Formula & Space group & Case & expt. & Functional & Remark & Magnetization M [μB per atom] \\
\hline
Gd4PtCd & F-43m & - & - & DFT-r2SCAN & - & 0.64 \\
manganese distannide (MnSn2) & Fddd & - & - & DFT-r2SCAN & - & 0.00 \\
MnCu & Pmmm & 1 + 1 superlattice & - & vdW-DF-C09 & - & 0.35 \\
MnZn3Te4 & R3m & spins up-up-down & - & TPSSh & - & 0.21 \\
Ruddlesden-Popper bilayer calcium ruthenate & - & - & - & DFT-r2SCAN & the magnetic order is undecided & 0.33 \\
TiAu4In & Pmmm & - & - & DFT-r2SCAN & - & 0.14 \\
R-phase bismuth ferrite & - & +1.8% [1-100]/[11-20] shear strain & BiFeO3 (perovskite): saturation moment per atom 0.01 μB (in a saturating field, 5 K, weak ferromagnetism of canted antiferromagnet, epitaxial film, SQUID magnetometry) & DFT-r2SCAN & - & 0.00 \\
VIrAl2 (110) & Fm-3m & 4.3 Å thick film & - & DFT-PBEsol & - & 0.40 \\
Ni2CuIn & Fm-3m & - & - & DFT-r2SCAN & - & 0.00 \\
EuAuAs & P63/mmc & - & saturation moment per atom 2.167 μB (in a saturating field, in the basal plane, 2 K, magnetisation isotherm) & HISS & - & 2.33 \\
MnV2S2Se2 & C2/m & spins up-up-down & - & DFT-PBEsol & - & 0.09 \\
MoPt2-type VPt2 & Immm & - & - & revPBE+D3 & - & 0.00 \\